Computed values

GaAl$_4$AsSb$_4$ (space group No. 160)
functional: DFT-HSE06
calculated minimum direct band gap: 0.376 eV

RbAgCdTe2 (space group I-4m2), on the lattice of RbNaCdTe2
functional: DFT-HSE06
calculated minimum direct band gap: 1.417 eV

NaBiTi$_2$O$_6$ (NBT) (space group No. 12)
functional: DFT-HSE06
calculated minimum direct band gap: 4.224 eV
Voigt–Reuss–Hill shear modulus: 40.98 GPa
Young's modulus (Voigt–Reuss–Hill average): 104.2 GPa
structural energy difference relative to the C2/c form: 19.14 meV atom⁻¹
isotropic Poisson ratio (VRH): 0.271
longitudinal wave speed c$_L$ in a polycrystal: 5.330 km/s
observed: Bi0.5Na0.5TiO3 (rhombohedral perovskite, R3c): band gap 3.3 eV

AlSe (aluminium monoselenide), free-standing 2D crystal, +1% biaxial strain in its plane
functional: WC
calculated minimum direct band gap: 2.509 eV

LiScZr$_2$O$_6$ (space group No. 146)
functional: DFT (LDA)
calculated minimum direct band gap: 4.333 eV

InGaN$_2$ (space group No. 166)
functional: DFT-HSE06
calculated minimum direct band gap: 1.901 eV
observed: In0.5Ga0.5N (alloy, wurtzite, P63mc): band gap 1.75 eV (film, 295 K, optical absorption)

B4PAs2Sb (space group Pmm2)
functional: HISS+SOC
calculated minimum direct band gap: 1.697 eV

RbZnInCl6 (space group P312), on the lattice of CsZnInCl6
functional: evGW0@r2SCAN
calculated minimum direct band gap: 6.897 eV

Ca$_3$As$_2$ (tricalcium diarsenide) (space group No. 164)
functional: B3PW91
calculated minimum direct band gap: 2.255 eV

C6H28N6S6Sn2 (space group P-1)
functional: DFT-HSE06
calculated minimum direct band gap: 3.993 eV

Sb$_2$S$_2$Se (space group No. 166), at 3 GPa
functional: HSE06+D3(BJ)
calculated minimum direct band gap: 0.396 eV
observed: Sb2S2Se (alloy, Pnma): band gap 1.42 eV (film, optical transmission)

BeMg$_3$Te$_4$ (space group No. 121)
functional: AM05
calculated minimum direct band gap: 2.474 eV

C2F3N (space group P21/c), at 1.5 GPa
functional: HSE06+D3(BJ)
calculated minimum direct band gap: 8.606 eV

Cs$_2$SeI$_4$ (space group No. 139), on the lattice of Cs2TeI4
functional: DFT-HSE06
calculated minimum direct band gap: 2.643 eV

GaIn$_5$As$_3$Sb$_3$ (space group No. 25), +2.4% uniaxial strain along [100]
functional: DFT-HSE06
calculated minimum direct band gap: 0.236 eV

SrCaHf2N4 (space group P4mm), -0.8% biaxial strain in the (001) plane
functional: LC-ωPBE
calculated minimum direct band gap: 7.817 eV

KGeO$_6$I (space group No. 149), +1.2% uniaxial strain along [1-100]
functional: DFT-HSE06
calculated minimum direct band gap: 4.808 eV
strain energy: 1.068 meV atom⁻¹
uniaxial tensile stress (negative in compression): 1.945 GPa

Ag$_2$ScBO$_4$ (space group No. 82)
functional: optB88-vdW
calculated minimum direct band gap: 1.505 eV

Na$_2$LaScSeS$_3$ (space group No. 6)
functional: PBE0
calculated minimum direct band gap: 3.550 eV

CaSbO3 (space group C2/m), on the lattice of SrSbO3
functional: DFT-HSE06
calculated minimum direct band gap: 2.947 eV
Voigt–Reuss–Hill shear modulus: 48.40 GPa
Young's modulus (Voigt–Reuss–Hill average): 126.9 GPa
isotropic Poisson ratio (VRH): 0.311
longitudinal wave speed c$_L$ in a polycrystal: 6.011 km/s
transverse wave speed c$_T$ in a polycrystalline solid: 3.150 km/s

Cd$_3$HgSe$_4$ (space group No. 38)
functional: r2SCANh
calculated minimum direct band gap: 1.022 eV

AuRhO$_2$ (space group No. 194)
functional: HSE12s
calculated minimum direct band gap: 2.911 eV

SiS$_2$ (silicon(IV) sulfide) (space group No. 9)
functional: HSE06@PBE
calculated minimum direct band gap: 3.851 eV

BeZn$_4$SeTe$_4$ (space group No. 44), -0.75% biaxial strain in the (001) plane
functional: vdW-DF3-opt1
calculated minimum direct band gap: 1.294 eV